Computed values

GGA-PBEsol gives Rh4Al3Zn in Im-3m, No. 229 a directionally averaged linear coefficient of thermal expansion (CTE) at 300 K of 8.667 ppm/°C, an average Grüneisen parameter at 300 K of 1.920, a heat capacity at constant pressure (300 K) of 183.60 J/(mol K) and an entropy at 298.15 K of 209.68 J/(mol K).
PET-OMAD-S (machine-learned potential) gives KF in Fm-3m a directionally averaged linear coefficient of thermal expansion (CTE) at 300 K of 38.13 ppm/°C, an average Grüneisen parameter at 300 K of 1.711, a heat capacity at constant pressure (300 K) of 50.18 J/(mol K) and an entropy at 298.15 K of 68.24 J/(mol K). In the lab, it shows a linear thermal expansion coefficient of 31.4 10⁻⁶/K (cubic), a Grüneisen parameter of 1.45 (298.15 K, thermodynamic), a heat capacity of 48.4 J/(mol K) (273 K) and a standard entropy of 66.55 J/(mol K) (298 K).
PET-OMAD-S (machine-learned potential) gives TiNb2B6 in R-3m, No. 166 a directionally averaged linear coefficient of thermal expansion (CTE) at 300 K of 6.965 ppm/°C, an average Grüneisen parameter at 300 K of 1.638, a heat capacity at constant pressure (300 K) of 145.17 J/(mol K) and an entropy at 298.15 K of 106.74 J/(mol K).
GGA-PBEsol gives rock-salt AgBr (at a pressure of 2 GPa) a directionally averaged linear coefficient of thermal expansion (CTE) at 300 K of 22.05 ppm/°C, an average Grüneisen parameter at 300 K of 2.256, a heat capacity at constant pressure (300 K) of 51.26 J/(mol K) and an entropy at 298.15 K of 100.00 J/(mol K). When AgBr (Fm-3m) at ambient pressure is measured, the Grüneisen parameter is 2.28 (expansion). When AgBr (NaCl type, Fm-3m) at ambient pressure is measured, the linear thermal expansion coefficient is 35 10⁻⁶/K. When AgBr (cubic, Fm-3m) at ambient pressure is measured, the heat capacity is 52.38 J/(mol K) and the standard entropy is 107 J/(mol K) (298 K).
PET-OMAD-S (machine-learned potential) predicts that Zr2ScB6 in R-3m has a directionally averaged linear coefficient of thermal expansion (CTE) at 300 K of 5.445 ppm/°C, an average Grüneisen parameter at 300 K of 1.262, a heat capacity at constant pressure (300 K) of 148.68 J/(mol K) and an entropy at 298.15 K of 108.90 J/(mol K).
PET-OMAD-S (machine-learned potential) predicts that AlB2-type VB2 in P6/mmm has a directionally averaged linear coefficient of thermal expansion (CTE) at 300 K of 5.205 ppm/°C, an average Grüneisen parameter at 300 K of 1.337, a heat capacity at constant pressure (300 K) of 45.51 J/(mol K) and an entropy at 298.15 K of 31.95 J/(mol K). Experiment gives it a linear thermal expansion coefficient of 7.6 10⁻⁶/K (300 to 1300 K), a heat capacity of 46.98 J/(mol K) (AlB2 type) and a standard entropy of 30.12 J/(mol K) (298.15 K).
GGA-PBEsol gives zinc-blende ZnS in F-43m, No. 216 a directionally averaged linear coefficient of thermal expansion (CTE) at 300 K of 6.718 ppm/°C, an average Grüneisen parameter at 300 K of 0.825, a heat capacity at constant pressure (300 K) of 45.18 J/(mol K) and an entropy at 298.15 K of 58.56 J/(mol K). When ZnS (F-43m) is measured, the linear thermal expansion coefficient is 6.8 10⁻⁶/K (cubic, 300 K), the Grüneisen parameter is -0.14 (zincblende, low-temperature limit, from thermal expansion), the heat capacity is 45.8 J/(mol K) (sphalerite, 298 K) and the standard entropy is 57.7 J/(mol K) (cubic, 298 K).
GGA-PBEsol predicts that CuInTe2 in I-42d, No. 122 has a directionally averaged linear coefficient of thermal expansion (CTE) at 300 K of 7.688 ppm/°C, an average Grüneisen parameter at 300 K of 0.865, a heat capacity at constant pressure (300 K) of 97.28 J/(mol K) and an entropy at 298.15 K of 173.40 J/(mol K). Experiment gives it a linear thermal expansion coefficient of 7.1 10⁻⁶/K and a standard entropy of 180.8 J/(mol K) (298 K, integrated from measured Cp, low-temperature calorimetry).
GGA-PBEsol gives rutile-type SiO2 a directionally averaged linear coefficient of thermal expansion (CTE) at 300 K of 4.189 ppm/°C, an average Grüneisen parameter at 300 K of 1.220, a heat capacity at constant pressure (300 K) of 42.36 J/(mol K) and an entropy at 298.15 K of 24.768 J/(mol K). In experiments on SiO2 (P42/mnm), the linear thermal expansion coefficient is 8 10⁻⁶/K (stishovite, along a, 291 to 773 K), the Grüneisen parameter is 1.13 (stishovite, 298 K, ultrasonic pulse), the heat capacity is 42.3 J/(mol K) (stishovite) and the standard entropy is 6.13 cal/(mol K) (stishovite, 298 K).
DFT-LDA predicts that ordered CaSe0.5S0.5 in P4/mmm, No. 123 has a directionally averaged linear coefficient of thermal expansion (CTE) at 300 K of 13.40 ppm/°C, an average Grüneisen parameter at 300 K of 1.479, a heat capacity at constant pressure (300 K) of 47.46 J/(mol K) and an entropy at 298.15 K of 61.20 J/(mol K).
GGA-PBE gives LiF in Fm-3m, No. 225 a directionally averaged linear coefficient of thermal expansion (CTE) at 300 K of 36.06 ppm/°C, an average Grüneisen parameter at 300 K of 1.787, a heat capacity at constant pressure (300 K) of 43.70 J/(mol K) and an entropy at 298.15 K of 37.98 J/(mol K). Experiment gives it a linear thermal expansion coefficient of 37 10⁻⁶/K (273 to 373 K), a Grüneisen parameter of 1.59, a heat capacity of 42 J/(mol K) (single crystal, at 273 or 293 K) and a standard entropy of 35.9 J/(mol K) (cubic, 298 K).
GGA-PBEsol predicts that B1 InN has a directionally averaged linear coefficient of thermal expansion (CTE) at 300 K of 11.34 ppm/°C, an average Grüneisen parameter at 300 K of 2.162, a heat capacity at constant pressure (300 K) of 43.48 J/(mol K) and an entropy at 298.15 K of 48.20 J/(mol K). Measurements on InN (hexagonal, P63mc) find a standard entropy of 43.5 J/(mol K) (298 K). Measurements on InN (wurtzite, P63mc) find a linear thermal expansion coefficient of 3.8 10⁻⁶/K (298 K) and a heat capacity of 41.2 J/(mol K) (300 K).
GGA-PBEsol predicts that bcc W has a directionally averaged linear coefficient of thermal expansion (CTE) at 300 K of 4.404 ppm/°C, an average Grüneisen parameter at 300 K of 1.701, a heat capacity at constant pressure (300 K) of 24.18 J/(mol K) and an entropy at 298.15 K of 32.95 J/(mol K). When W (Im-3m) is measured, the linear thermal expansion coefficient is 4.6 10⁻⁶/K (wire), the Grüneisen parameter is 1.62 (bcc, 298 K, from expansion, compressibility and heat capacity), the heat capacity is 24.71 J/(mol K) (300 K, interpolated between 273 and 373 K) and the standard entropy is 7.8 cal/(mol K) (Na type (bcc), 298 K).
PET-OMAD-S (machine-learned potential) predicts that cubic CdF2 has a directionally averaged linear coefficient of thermal expansion (CTE) at 300 K of 17.97 ppm/°C, an average Grüneisen parameter at 300 K of 2.003, a heat capacity at constant pressure (300 K) of 69.72 J/(mol K) and an entropy at 298.15 K of 84.78 J/(mol K). Experiment gives it a linear thermal expansion coefficient of 22 10⁻⁶/K (fluorite, single crystal, 295 K), a Grüneisen parameter of 2.45, a heat capacity of 66 J/(mol K) (298 K) and a standard entropy of 77.4 J/(mol K) (single crystal, 298 K).
PET-OMAD-S (machine-learned potential) gives rock-salt KCl in Fm-3m a directionally averaged linear coefficient of thermal expansion (CTE) at 300 K of 40.08 ppm/°C, an average Grüneisen parameter at 300 K of 1.629, a heat capacity at constant pressure (300 K) of 51.48 J/(mol K) and an entropy at 298.15 K of 84.18 J/(mol K). In experiments on it, the linear thermal expansion coefficient is 36 10⁻⁶/K (sylvite), the Grüneisen parameter is 1.6 (298.15 K, thermodynamic), the heat capacity is 51.3 J/(mol K) (298 K) and the standard entropy is 83 J/(mol K) (298 K).
PET-OMAD-S (machine-learned potential) gives B1 CaO a directionally averaged linear coefficient of thermal expansion (CTE) at 300 K of 12.08 ppm/°C, an average Grüneisen parameter at 300 K of 1.533, a heat capacity at constant pressure (300 K) of 43.12 J/(mol K) and an entropy at 298.15 K of 41.36 J/(mol K). In experiments on it, the linear thermal expansion coefficient is 13 10⁻⁶/K (mean value up to 1200 C), the Grüneisen parameter is 1.19 (lime, 298 K), the heat capacity is 42.8 J/(mol K) and the standard entropy is 39.75 J/(mol K).